{"compound": "RuTe2", "space_group": "Pa-3", "method": "PET-OMAD-S (machine-learned potential)", "polycrystalline longitudinal sound velocity [km s⁻¹]": 4.753, "shear sound speed (polycrystalline) [km s⁻¹]": 2.779, "Debye temperature from elastic constants [K]": 328.4}
{"compound": "SrB6", "space_group": "Pm-3m", "lab value": "Debye temperature 889 K", "method": "PBEsol", "polycrystalline longitudinal sound velocity [km s⁻¹]": 9.310, "shear sound speed (polycrystalline) [km s⁻¹]": 5.676, "Debye temperature from elastic constants [K]": 855.7}
{"compound": "zinc blende ZnS", "space_group": "F4̄3m", "system": "at p = 10 GPa", "lab value": "ZnS (cubic, F-43m) at ambient pressure: Debye temperature 330 K; ZnS (sphalerite, F-43m) at ambient pressure: longitudinal speed of sound 5.38 km/s (isotropic polycrystalline average), transverse speed of sound 2.56 km/s (mean value for mineral)", "method": "PET-OMAD-S (machine-learned potential)", "polycrystalline longitudinal sound velocity [km s⁻¹]": 5.871, "shear sound speed (polycrystalline) [km s⁻¹]": 2.555, "Debye temperature from elastic constants [K]": 332.0}
{"compound": "rock salt sodium iodide", "lab value": "longitudinal speed of sound 2.72 km/s (298 K), transverse speed of sound 1.518 km/s (NaCl structure, polycrystal, derived from elastic constants and density, VRH average), Debye temperature 167.5 K (from elastic constants, limit at 0 K)", "method": "PBE", "polycrystalline longitudinal sound velocity [km s⁻¹]": 2.709, "shear sound speed (polycrystalline) [km s⁻¹]": 1.527, "Debye temperature from elastic constants [K]": 154.7}
{"compound": "rock-salt CsF", "space_group": "Fm-3m", "lab value": "Debye temperature 245 K (from measurements near half the Debye temperature)", "method": "PET-OMAD-S (machine-learned potential)", "polycrystalline longitudinal sound velocity [km s⁻¹]": 2.909, "shear sound speed (polycrystalline) [km s⁻¹]": 1.519, "Debye temperature from elastic constants [K]": 170.2}
{"compound": "W₇Ta", "space_group": "Im3̄m", "method": "MACE-MPA-0 (machine-learned potential)", "polycrystalline longitudinal sound velocity [km s⁻¹]": 5.405, "shear sound speed (polycrystalline) [km s⁻¹]": 2.764, "Debye temperature from elastic constants [K]": 363.9}
{"compound": "cesium silver antimony chloride double perovskite", "space_group": "Fm3̄m", "method": "PET-OMAD-S (machine-learned potential)", "polycrystalline longitudinal sound velocity [km s⁻¹]": 3.299, "shear sound speed (polycrystalline) [km s⁻¹]": 1.605, "Debye temperature from elastic constants [K]": 173.7}
{"compound": "LiC", "space_group": "Immm", "system": "-0.8% biaxial strain parallel to (001)", "method": "PBEsol", "polycrystalline longitudinal sound velocity [km s⁻¹]": 7.870, "shear sound speed (polycrystalline) [km s⁻¹]": 4.642, "Debye temperature from elastic constants [K]": 683.8}
{"compound": "galena (lead sulfide)", "space_group": "Fm3̄m", "system": "at p = 2 GPa", "lab value": "PbS (Fm-3m) at ambient pressure: transverse speed of sound 2.05 km/s (from the shear modulus and density); PbS (NaCl type, Fm-3m) at ambient pressure: longitudinal speed of sound 3460 m/s; PbS (cubic NaCl, Fm-3m) at ambient pressure: Debye temperature 225 K (calorimetric, 3-D Debye fit to heat capacity, 50 K to room temperature)", "method": "PET-OMAD-S (machine-learned potential)", "polycrystalline longitudinal sound velocity [km s⁻¹]": 3.477, "shear sound speed (polycrystalline) [km s⁻¹]": 1.821, "Debye temperature from elastic constants [K]": 207.9}
{"compound": "Heusler AlCu₂Zr", "space_group": "Fm3̄m", "method": "SevenNet-l3i5 (machine-learned potential)", "polycrystalline longitudinal sound velocity [km s⁻¹]": 5.061, "shear sound speed (polycrystalline) [km s⁻¹]": 2.045, "Debye temperature from elastic constants [K]": 278.2}
{"compound": "B2 PdBe", "method": "PET-OMAD-S (machine-learned potential)", "polycrystalline longitudinal sound velocity [km s⁻¹]": 5.486, "shear sound speed (polycrystalline) [km s⁻¹]": 2.760, "Debye temperature from elastic constants [K]": 414.9}
{"compound": "c-boron phosphide", "system": "uniaxial strain ε = +2% along [111]", "lab value": "unstrained BP (F-43m): Debye temperature 985 K", "method": "PBEsol", "polycrystalline longitudinal sound velocity [km s⁻¹]": 11.21, "shear sound speed (polycrystalline) [km s⁻¹]": 7.345, "Debye temperature from elastic constants [K]": 1054}
{"compound": "antifluorite Na2Se", "space_group": "Fm-3m", "system": "+1% biaxial strain in the (001) plane", "method": "PBEsol", "polycrystalline longitudinal sound velocity [km s⁻¹]": 4.079, "shear sound speed (polycrystalline) [km s⁻¹]": 2.387, "Debye temperature from elastic constants [K]": 264.9}
{"compound": "rock salt sodium chloride", "space_group": "Fm3̄m", "system": "at p = 6 GPa", "lab value": "NaCl (Fm-3m) at ambient pressure: Debye temperature 281 K (representative value); NaCl (halite, Fm-3m) at ambient pressure: longitudinal speed of sound 4.55 km/s (isotropic polycrystal average), transverse speed of sound 2.65 km/s", "method": "PET-OMAD-S (machine-learned potential)", "polycrystalline longitudinal sound velocity [km s⁻¹]": 5.635, "shear sound speed (polycrystalline) [km s⁻¹]": 2.930, "Debye temperature from elastic constants [K]": 367.3}
{"compound": "Y2MgB6", "space_group": "R-3m", "method": "PBE", "polycrystalline longitudinal sound velocity [km s⁻¹]": 8.724, "shear sound speed (polycrystalline) [km s⁻¹]": 5.474, "Debye temperature from elastic constants [K]": 798.5}
{"compound": "3C-SiC", "space_group": "F-43m", "system": "at 8 GPa", "lab value": "SiC (3C, F-43m) at ambient pressure: Debye temperature 1200 K (quoted as acoustic-phonon Debye temperature, approximate); SiC (cubic, F-43m) at ambient pressure: longitudinal speed of sound 11.2 km/s; SiC (phase not stated) at ambient pressure: transverse speed of sound 7485 m/s (ceramic)", "method": "PET-OMAD-S (machine-learned potential)", "polycrystalline longitudinal sound velocity [km s⁻¹]": 12.03, "shear sound speed (polycrystalline) [km s⁻¹]": 7.323, "Debye temperature from elastic constants [K]": 1118}